formula, space group, theory, Curie Weiss temperature [K], measured
Fe3 Mn1 O5, Cmcm, DFT-r2SCAN, -638, -
I8 Mn2 Pt1, C2/m, r2SCAN+U+rVV10, -18, -
Ba1 Mo2 O8 V1, P-3m1, r2SCAN+U, 23, -
Fe2 Ge2 La2 N1, C2/m, DFT-r2SCAN, -1120, -
Ba1 C1 Co1 F2 O3, P6_3, r2SCAN+U, -21, -
F4 O1 Tc1, P6_3/m, r2SCAN+rVV10, -0.56, -
Ba1 Fe2 Nb4 O14, P-1, r2SCAN+U, -19, -
Gd1 H1 I2, P6_3/mmc, r2SCAN+rVV10, -12, -
beta′-Gd2Mo3O12, -, DFT-r2SCAN, -0.56, -
Li1 O8 Os2 Rb1, C2/m, DFT-r2SCAN, -14, -
C4 Ni3 O12 Sr1, R32, r2SCAN+U, 1.4, -
Mn2 S4 Ti1, C2/m, DFT-r2SCAN, -417, -
BiCr(PO4)2, P-3m1, r2SCAN+U, -37, -
Fe1 Ga1 Ta1, P-62m, DFT-r2SCAN, -1160, -
Cr2S3, P-1, DFT-r2SCAN, -57, "Cr2S3 (rhombohedral, R-3): Curie-Weiss temperature -610 K (fitted over 245-940 K)"
H1 Mn2 O4, Pmc2_1, r2SCAN+U, -33, -
F11 O1 V3, P2_1, r2SCAN+U+rVV10, -16, -
Lu1 O4 W1, I4_1/a, r2SCAN+U, -5.4, -
TlBiVI6, P312, r2SCAN+U+rVV10, -4.0, -
La1 O6 Ru1 Sr1 Zn1, Pc, DFT-r2SCAN, -98, -
langasite Ba3Fe3TaSi2O14, -, r2SCAN+U, -118, Curie-Weiss temperature -160 K (from the magnetic susceptibility)
Cl8 Fe2 Mg1 Rb1, C2/m, DFT-r2SCAN, 14, -
In7IrVO8, F-43m, DFT-r2SCAN, 1.1, -
CoC4O4·4H2O, C2/c, r2SCAN+U+rVV10, -1.1, -